Simulation summary

Calculations on Ir$_{3}$ScSi$_{7}$ (R$\bar{3}$c) with r2SCAN meta-GGA yield a V/N of 14.8 Å3/atom. As measured, it has a volume of 14.70 Å³/atom (diffraction).

Calculations on AuCuBaP (P4/nmm) with r2SCAN meta-GGA yield a V/N of 22.4 Å3/atom.

With MACE-MPA-0 (machine-learned potential), we obtain for GaInSc$_{3}$N$_{5}$ (Imm2) a V/N of 11.4 Å3/atom.

With rVV10, we obtain for BiAsTe$_{3}$ (R3m) a V/N of 32.7 Å3/atom.